Simulation summary

We ran DFT (r2SCAN) on Ru₂YSi₂ (#139) and found that its dν/dP of the highest-wavenumber mode is 2.9 cm-1/GPa, its Grüneisen constant of the highest-frequency vibration is 1.14, its minimum Grüneisen coefficient of vibrational modes with wavenumbers of at least 50 cm-1 is 0.75 and its bulk modulus of elasticity is 158 GPa.
We ran r²SCAN+rVV10 on beta-TeO2 (Pbca) and found that its dν/dP of the highest-wavenumber mode is 0.7 cm-1/GPa, its Grüneisen constant of the highest-frequency vibration is 0.03, its minimum Grüneisen coefficient of vibrational modes with wavenumbers of at least 50 cm-1 is -0.34 and its bulk modulus of elasticity is 36 GPa. As measured, it has a bulk modulus of 51.3 GPa (orthorhombic).
We ran DFT (r2SCAN) on CaV₂O₆ (calcium metavanadate) (#12) and found that its dν/dP of the highest-wavenumber mode is -3.3 cm-1/GPa, its Grüneisen constant of the highest-frequency vibration is -0.06, its minimum Grüneisen coefficient of vibrational modes with wavenumbers of at least 50 cm-1 is -0.8 and its bulk modulus of elasticity is 19 GPa. As measured, it has a bulk modulus of 49.1 GPa (powder, high-pressure synchrotron X-ray diffraction).
When Gd₂Si₂O₇ (gadolinium pyrosilicate) (#14) is calculated with DFT (r2SCAN), the dν/dP of the highest-wavenumber mode is 5.0 cm-1/GPa, the Grüneisen constant of the highest-frequency vibration is 0.53, the minimum Grüneisen coefficient of vibrational modes with wavenumbers of at least 50 cm-1 is -0.3 and the bulk modulus of elasticity is 109 GPa.
We ran DFT (r2SCAN) on anti-CdI2-type dititanium oxide and found that its dν/dP of the highest-wavenumber mode is 4.6 cm-1/GPa, its Grüneisen constant of the highest-frequency vibration is 1.82, its minimum Grüneisen coefficient of vibrational modes with wavenumbers of at least 50 cm-1 is 1.82 and its bulk modulus of elasticity is 198 GPa.
When Zr2Ga3 (Fdd2) is calculated with DFT (r2SCAN), the dν/dP of the highest-wavenumber mode is 3.6 cm-1/GPa, the Grüneisen constant of the highest-frequency vibration is 1.79, the minimum Grüneisen coefficient of vibrational modes with wavenumbers of at least 50 cm-1 is 1.2 and the bulk modulus of elasticity is 121 GPa.
We ran DFT (r2SCAN) on orthorhombic Ba2SiO4 (Pnma) and found that its dν/dP of the highest-wavenumber mode is 5.6 cm-1/GPa, its Grüneisen constant of the highest-frequency vibration is 0.47, its minimum Grüneisen coefficient of vibrational modes with wavenumbers of at least 50 cm-1 is 0.21 and its bulk modulus of elasticity is 79 GPa.
We ran DFT (r2SCAN) on 6H-IrSrO₃ (remark: In frozen waves, with the same functional and other k-points, the mode nearest to the one at 12 cm⁻¹ lies at 46, so that frequency is doubtful) and found that its dν/dP of the highest-wavenumber mode is 6.2 cm-1/GPa, its Grüneisen constant of the highest-frequency vibration is 1.32 and its bulk modulus of elasticity is 139 GPa. In the lab, IrSrO3 (Pnma) shows a bulk modulus of 187.1 GPa.